According to DFT-PBEsol, Sc2Pt2Al (No. 71) has an atomic volume of 17.9 Å³ per atom.

According to PET-OMAD-S (machine-learned potential), Ta2Nb2VN5 (No. 187) (+1.5% biaxial strain in the (0001) plane) has an elastic strain energy of 9.104 meV/atom and a half-trace of the in-plane stress tensor (compression negative) of 9.229 GPa.

At the DFT-r2SCAN level, Ag2TcF6 (No. 136) shows an energy above the convex hull of 0.0 meV/atom, an E_coh of 3.84 eV per atom and a mass density of 4.95 g/cm^3.

According to DFT-r2SCAN, KMgCl3 (P4/mbm) has a shear modulus of 20.0 GPa, a modulus of elasticity of 50.5 GPa, a Poisson's ratio of 0.26, a mass density of 2.33 g/cm^3, an incompressibility K of 35.2 GPa and a universal elastic anisotropy (AU) of 0.10. In the lab, KMgCl3 (phase not stated) shows a density of 2.2 g/cm³.

According to r2SCAN+U, the (210) surface of NiO (Fm-3m) (ending in NiO over NiO, from the bulk band edges) has a surface IP of 5.54 eV. As measured, NiO (Fm-3m) has a surface ionisation energy of 5.4 eV.

At the r2SCAN+rVV10 level, CsNp2Cl6 (No. 12) shows a magnetisation μ0M of 0.31 T.

According to r2SCAN with HSE06 band edges, Y4Ga2O9 (No. 14) has a p-type doping limit above the VBM of 1.54 eV and an EC − EF at the n-type dopability limit of 0.92 eV.

According to DFT-r2SCAN, LaZnIn (No. 194) has a minimum zinc–indium bond distance d_min of 2.74 Å and a minimum lanthanum–indium bond distance d_min of 3.39 Å.

According to r2SCAN+rVV10 shifted to the HSE06 gap, BiHgO2Br (No. 11) has a RI (long-wavelength limit) of 2.27, an optical permittivity ε_opt of 5.17, a n(589 nm) of 2.39, a Δn (long-wavelength limit) of 0.125, a birefringence at a wavelength of 589 nm of 0.119 and a Vd of 13.

According to DFT (LDA), gallium tantalate (GaTaO4) (No. 65) (+3% uniaxial strain along [010]) has a computed E_gap of 2.05 eV. Measurements on unstrained GaTaO4 (P2/c) find a band gap of 4.61 eV (powder, diffuse reflectance).

According to DFT (LDA), CrIBr2 (No. 5) (no spin) (remark: doubtful: it includes the strain energy of another functional's geometry) has a total energy with respect to the ferromagnetically initialized calculation of 1175 meV per Cr atom.

At the DFT-r2SCAN level, NiCo8S8 (No. 225) shows a L* of 83, a colour parameter a* of -6, a b* of 0.00 and a colour coordinate C* (CIELAB) of 6.

According to DFT-r2SCAN, Mn2CuZn6 (No. 191) has a C11 of 193 GPa, a C12 of 89.0 GPa, a C13 of 42.8 GPa, a C33 of 181 GPa and a C44 of 41.2 GPa.

According to DFT-PBEsol, Nb3WS6 (R3) (remark: doubtful: the average over energy may be far from the value at the Fermi level itself, and can even change the other way) has a density of states N(E) averaged over approximately EF ± 0.2 eV of 0.570 states/eV per atom.

According to DFT-r2SCAN, La3YBi4 (No. 65) has a lowest optical-branch frequency at the BZ center (negative for an imaginary mode) of 48.50 1/cm.

At the r2SCAN shifted to the HSE06 gap level, Ba5Sb2O10 (Cmc21) shows a threshold energy for direct absorption of 1 per micrometer of 4.69 eV, a computed energy difference ΔE (absorption onset minus band gap) of 0.33 eV, a threshold energy for direct absorption of 10 per micrometer of 5.47 eV, a direct absorption coefficient at 589 nm of 0.00 per μm and a η_max of an ideal 0.5 μm thick solar cell (direct transitions only) of 0.0 %.